Calculated properties

When AuLaSr (space group #63) is calculated with r2SCAN meta-GGA, the density of states at the Fermi energy including spin-orbit interaction is 0.91 per eV per atom.
We ran r2SCAN with HSE06 band edges on Si on the S site in BeAg2SiS4 (space group #82) (growth conditions most conducive to defect formation) (remark: further charges may be stable) and found that its defect formation energy at mid-gap is 4.23 eV.
When Sr4SSe3 (space group #65) (at the lattice parameters of Ba4SSe3) is calculated with r2SCAN meta-GGA, the lowest q = 0 optical phonon frequency ν_opt (minus sign if imaginary) is 58.17 1/cm, the average electronic part of the relative permittivity is 4.348 and the n∞ (orientational average) is 2.085.
We ran RPBE on a (100) slab of spinel Ti2LiO4 (space group #227) and found that its E_ads(H) from RPBE is 0.07 eV, its E_ads(O) from RPBE is -1.11 eV and its RPBE adsorption energy difference E_ads(H) − E_ads(O) is 1.18 eV.
When ZrBaN2 (space group #129) is calculated with DFT (PBEsol), the lowest q = 0 optical phonon frequency ν_opt (minus sign if imaginary) is 72.25 1/cm.
We ran r2SCAN+rVV10 on C10H10N2 (space group Fdd2) and found that its formation enthalpy is -0.04 eV atom⁻¹.
When CuPAsN (space group #24) is calculated with BEEF-vdW, the DOS within ~0.2 eV of EF is 0.049 states/eV per atom.
When Ag2YLaSb4 (space group #99) is calculated with r2SCAN+rVV10 (remark: metallic, and in good metals electrons carry most of the heat), the B/G ratio is 1.99, the longitudinal elastic wave velocity (vl) is 3.95 km s⁻¹, the transverse acoustic velocity is 2.17 km s⁻¹, the Debye-averaged speed of sound is 2.41 km s⁻¹, the Debye temp. is 245 K and the glass limit of κ_lat is 0.53 W/m-K.
We ran HSE06 hybrid DFT on interstitial Mg in amorphous Y2O3 (remark: this method missed its lab check; a learned potential made the glass) and found that its standard deviation of the site distribution of vertical levels for the 0 to +1 transition, referenced to the valence band top is 0.33 eV.
When CsC8 (space group #191) is calculated with r2SCAN meta-GGA, the average QTAIM atomic volume of Cs is 47.8 Å³ and the average QTAIM atomic volume of C is 10.1 Å³.
In experiments on InSe (layered, R3m), the surface electron affinity is 4.45 eV (few layers). When the (0001) surface of β-InSe (space group P63/mmc) (ending in Se over In, from the bulk band edges) is calculated with r2SCAN+rVV10, the surface electron affinity (EA) is 4.69 eV.
When Fe4CoRh (space group F-43m) is calculated with DFT (PBEsol), the DOS within ~0.2 eV of EF is 1.208 states/eV per atom, the degree of spin polarisation around EF is 19.32 %, the Voigt–Reuss–Hill shear modulus is 109.8 GPa, the E_VRH is 281.1 GPa, the stiffness matrix element C11 is 324.3 GPa and the stiffness matrix element C12 is 157.6 GPa.
When Zn3BeTe4 (space group #215) is calculated with r2SCAN meta-GGA, the volume is 27.0 Å³/atom.
When IrAl8 (space group I4/mmm) is calculated with r2SCAN meta-GGA, the volume is 15.2 Å³/atom.
We ran r2SCAN meta-GGA on Zn2Rh2La (space group #139) (remark: metallic, and in good metals electrons carry most of the heat) and found that its B/G ratio is 4.24, its longitudinal elastic wave velocity (vl) is 4.11 km s⁻¹, its transverse acoustic velocity is 1.74 km s⁻¹, its Debye-averaged speed of sound is 1.97 km s⁻¹, its Debye temp. is 222 K and its glass limit of κ_lat is 0.61 W/m-K.
When V5MoGe2 (space group P-4m2) is calculated with r2SCAN meta-GGA, the shear modulus G is 94.3 GPa, the modulus of elasticity is 246 GPa, the Poisson's ratio is 0.30, the density is 7.59 g/cm³, the bulk modulus (K) is 208 GPa and the universal anisotropic index is 0.16.